Simulation summary

With HSEsol, we obtain for CsKZrF6 [P312] (-3% biaxial strain in the (10-10) plane) a computed band gap of 8.9 eV.

Calculations on rhombohedral RhSb3S8 [#166] (600 K) with r2SCAN+rVV10 (remark: metallic, and in good metals electrons carry most of the heat; the lattice part leaves out scattering by electrons, so may be too high) yield a κL ∥ a (within one 100 nm grain) of 3.1 W/(m K), a b-axis lattice thermal conductivity of a single 100 nm grain of 3.1 W/(m K) and a single-grain lattice thermal conductivity κl (c axis, 100 nm grain) of 0.54 W/(m K).

Calculations on monoclinic InSb2Se [#12] with HSE06 + SOC yield an electron effective mass along the lightest direction of 0.14 m_e, a largest principal electron effective mass of 0.74 m_e, an electron density-of-states effective mass of 0.34 m_e, an effective density of states at the conduction band edge at 300 K of 4.9e+18 per cm³, a hole mass of 0.32 m_e and a smallest eigenvalue of the hole effective mass tensor of 0.13 m_e.

Calculations on C12H12N2O8U [P-1] with r2SCAN+rVV10 yield an energy above hull (E_hull) of 179 meV atom⁻¹, an E_coh per atom of 5.26 eV atom⁻¹, a density of 2.69 g/cm3 and a DFT+SOC formation energy of -0.718 eV atom⁻¹.

With r2SCAN+rVV10, we obtain for hexagonal Ni2SrGe [#194] an elongation of the Wulff shape of 1, a degree of flatness of the equilibrium particle shape of 1.15, a relative area of the most exposed facet family in the Wulff construction of 31 %, a ⟨γ⟩_Wulff of 1.354 J m-2, an E_f of a 5 nm nanoparticle of -0.210 eV atom⁻¹ and a sphericity of the Wulff shape of 0.96.

With optB88-vdW+SOC, we obtain for CeGa [Cmcm] a magnetization M of 0.5 μB/atom.

With r2SCAN+rVV10, we obtain for rhombohedral BaSnF6(11-20) on top of rhombohedral Sb2TeSe2(0001) an ideal work of separation of 0.21 J m-2 and a shortest film–substrate distance of 3.07 angstrom.

Calculations on electrons as charge carriers in triclinic C10H16Li4N2O10 [#2] with HSE06 + SOC (remark: The electrons are so heavy that they may hop rather than move in bands, which the calculation assumes) yield a thermoelectric power at 600 K and a carrier density of 1e+18 cm⁻³ of -769 μV K⁻¹, a thermoelectric power at 600 K and a carrier density of 1e+19 cm⁻³ of -571 μV K⁻¹, a thermoelectric power at 600 K and a carrier density of 1e+20 cm⁻³ of -371 μV K⁻¹ and a thermoelectric power at 600 K and a carrier density of 1e+21 cm⁻³ of -163 μV K⁻¹.

With hybrid DFT (HSE06), we obtain for monoclinic MoU3Rb2O12 [#12] a max. abs. magnetic moment per Mo atom (within atomic spheres) of 1.00 μB.

Calculations on tetragonal Ni2LuB2C [#139] with optB88-vdW yield a c33 of 306 GPa, a c44 of 55.4 GPa and a c66 of 139 GPa. Experiment gives Ni2LuB2C (I4/mmm) a C33 of 306.8 GPa (77 K, ultrasonic phase method), a C44 of 59.7 GPa (77 K, ultrasonic phase method) and a C66 of 157.1 GPa (77 K, ultrasonic phase method).

Calculations on monoclinic RuCaBO5 [#15] with hybrid DFT (HSE06) yield a computed direct gap Eg^dir of 2.18 eV.

With hybrid DFT (HSE06), we obtain for zinc-blende ZnTe(100) with a chalcopyrite CuInTe2(001) overlayer, lattice match 2 (remark: not checked against measurements) a valence band offset Ev(CuInTe2) − Ev(ZnTe) of 0.52 eV and a conduction band offset Ec(CuInTe2) − Ec(ZnTe) of -0.69 eV.

Calculations on monoclinic V3O8H [#11] with r2SCAN+U yield an incompressibility of 39 GPa.

Calculations on monoclinic CsWP2O8 [#12] with r2SCAN+U yield a per-atom electron population of the occupied Cs(5p) states of 6.0, a centre of gravity of the occupied Cs 5p states with respect to the top of the valence band of -6.46 eV, a per-atom electron population of the occupied W(5d) states of 3.2, a centre of gravity of the occupied W 5d states with respect to the top of the valence band of -5.31 eV, a per-atom electron population of the occupied P(3p) states of 1.1 and a centre of gravity of the occupied P 3p states with respect to the top of the valence band of -6.32 eV.

With DFT (r2SCAN), we obtain for hexagonal InZrSc [#194] an elastic constant C11 of 152 GPa, an elastic constant C12 of 74.7 GPa, an elastic constant C13 of 39.0 GPa, an elastic constant C33 of 153 GPa and an elastic constant C44 of 48.4 GPa.

Calculations on rhombohedral In4Li3N4 [#160] with hybrid DFT (HSE06) yield a computed direct gap Eg^dir of 1.15 eV.

Calculations on BeGeSb2 [I-42d] with PET-OMat-S (machine-learned potential) yield a cell volume per atom of 26 Å3/atom.

With DFT (r2SCAN), we obtain for monoclinic CrP4 [#12] a magnetization M of 0.0 μB/atom.

With r2SCAN shifted to the HSE06 gap, we obtain for tetragonal NpNaS2 [#141] a static index of refraction (electronic only) of 2.60, an ε∞ of 6.75, an index of refraction at 589 nm of 2.39, a birefringence in the long-wavelength limit of 0.334, a Δn at 589 nm of 0.760 and a photon energy hν at the 1 per micron onset of direct absorption of 1.37 eV.

With DFT (r2SCAN), we obtain for the (0001) surface of hexagonal Ni3Sc2Si [#194] (3 Ni termination above Sc) a work function φ of 4.6 eV.

With r2SCAN + SOC, we obtain for hole-type charge carriers in trigonal PdMgTeO6 [#163] a peak relaxation-time-normalized power factor at 300 K of 30 ×10¹⁰ W/(m K² s), a peak relaxation-time-normalized power factor at 600 K of 39 ×10¹⁰ W/(m K² s) and a peak relaxation-time-normalized power factor at 900 K of 39 ×10¹⁰ W/(m K² s).

With DFT (LDA), we obtain for Cs2NaInBr2Cl4 [I4/mmm] a direction-averaged hole mass mh (harmonic mean) of 1.166 m_e.

With DFT (PBEsol), we obtain for tetragonal FeCuSr2O3S [#129] a cell volume per atom of 14 Å3/atom.

With r2SCAN+rVV10, we obtain for monoclinic C9H7NO4Zn [#15] a per-atom electron population of the occupied N(2p) states of 3.7, a centre of gravity of the occupied N 2p states with respect to the top of the valence band of -4.44 eV, a per-atom electron population of the occupied H(1s) states of 0.7, a centre of gravity of the occupied H 1s states with respect to the top of the valence band of -4.82 eV, a per-atom electron population of the occupied Zn(3d) states of 10 and a centre of gravity of the occupied Zn 3d states with respect to the top of the valence band of -4.26 eV.